## Mo(110)/WO2(100) (tugarinovite type)
r2SCAN+rVV10 results
ideal work of separation (W_sep): 2.81 J m⁻²
adhesion work (no more than twice the surface energy of the metal): 2.81 J m⁻²
contact angle: 100 °
interfacial separation: 1.82 angstrom

## monoclinic Hf3SnO8 [P2, #3]
r²SCAN results
elastic tensor component C11: 308 GPa
elastic tensor component C12: 172 GPa
elastic tensor component C13: 170 GPa
elastic tensor component C22: 263 GPa
elastic tensor component C23: 90.2 GPa
elastic tensor component C33: 321 GPa

## trigonal Ca3P2S8 [P-3m1, #164]
r²SCAN results
remark: has imaginary modes
high-frequency dielectric constant: 5.14
refractive index: 2.27
linear birefringence: 0.016
electronic zero-frequency reflectivity R(0): 0.150
electronic polarizability volume: 40.2 Å³ per formula unit
highest infrared-active longitudinal optical mode frequency: 681 cm⁻¹

## monoclinic Ba4PI2Br3 [Cm, #8]
GGA-PBEsol results
mean clamped-ion dielectric constant: 4.242
long-wavelength index of refraction (isotropic average): 2.060

## cubic Ti6Ga2O(100) slab [Fm-3m, #225], Ti4O termination above Ti2Ga2, from the bulk band edges
HSE results
E_vac − E_VBM: 4.2 eV

## mu-Ta6Co7
r²SCAN results
crystal density: 14.21 g/cm3
E_coh: 6.34 eV/atom

## monoclinic Tl2SiSe2S [C2/m, #12]
r2SCAN+rVV10 results
density of states effective mass for electrons: 2.1 m_0
conduction band effective density of states N_c at room temperature: 7.8e+19 cm^-3
energy offset of the second conduction band from the first: 0.21 eV
hole effective mass: 0.68 m_0
m_dh*: 2.1 m_0
effective DOS N_v (T = 300 K): 7.5e+19 cm^-3

## cubic MgS [F-43m, #216]
GGA-PBEsol results
mean atomic volume: 23 Å3/atom
experiment: MgS (Fm-3m): volume 17.61 Å³/atom (diffraction)